Simulation summary

Measurements on PdTe (P63/mmc) at ambient pressure find a volume of 21.17 Å³/atom (diffraction). When kotulskite (PdTe) (P6₃/mmc) (at 1 GPa) is calculated with DFT (PBEsol), the cell volume per atom is 20.8 A^3/atom.
We ran PET-OMAD-S (machine-learned potential) on Pb₂AgLa (P4/nmm) and found that its cell volume per atom is 26.7 A^3/atom.
Experiment gives Ba2P2Se6 (P21/c) a volume of 28.68 Å³/atom (diffraction). We ran r2SCAN+rVV10 on Ba₂P₂Se₆ (P2₁/c) and found that its cell volume per atom is 28.6 A^3/atom.
When Si2GeSn (P-4m2) is calculated with DFT (PBEsol), the cell volume per atom is 24.0 A^3/atom.
When BaSrTi2O6 (I4mm) is calculated with DFT (PBE), the cell volume per atom is 12.9 A^3/atom.
Experiment gives LuPO4 (I41/amd) a volume of 11.44 Å³/atom (298 K, diffraction). When zircon-type LuPO₄ (I4₁/amd) is calculated with PET-OMAD-S (machine-learned potential), the cell volume per atom is 11.7 A^3/atom.
We ran r2SCAN meta-GGA on Cm2NiRu3 (R-3m) and found that its cell volume per atom is 17.3 A^3/atom.
Experimentally, unstrained C (Fd-3m) has a volume of 5.67 Å³/atom (diffraction). When cubic diamond (C) (-0.8% biaxial strain in the (001) plane) is calculated with AIREBO (force field), the cell volume per atom is 5.5 A^3/atom.
Experimentally, Ca3SiO (Pnma) has a volume of 20.98 Å³/atom (diffraction). We ran r2SCAN+rVV10 on Ca₃SiO (Pm-3m) and found that its cell volume per atom is 20.5 A^3/atom.
Measurements on Cu3P (P63cm) find a volume of 12.61 Å³/atom (diffraction). We ran r2SCAN+rVV10 on Cu₃P (P6₃/mmc) and found that its cell volume per atom is 12.4 A^3/atom.
When GaRbF₄ (P4/mbm) is calculated with r2SCAN+rVV10, the cell volume per atom is 14.4 A^3/atom.
We ran DFT (PBE) on TaTiC (P3m1) and found that its cell volume per atom is 13.5 A^3/atom.
When CdHg₉ (R32) is calculated with r2SCAN meta-GGA, the cell volume per atom is 27.2 A^3/atom.
When ZrTiCN₄ (P3m1) is calculated with r2SCAN+rVV10, the cell volume per atom is 11.5 A^3/atom.
When MoNi8 (P-31m) is calculated with DFT (PBE), the cell volume per atom is 11.3 A^3/atom.
As measured, Pb3Sr (P4/mmm) has a volume of 30.84 Å³/atom (diffraction). When Pb₃Sr (Pm-3m) is calculated with r2SCAN meta-GGA, the cell volume per atom is 31.3 A^3/atom.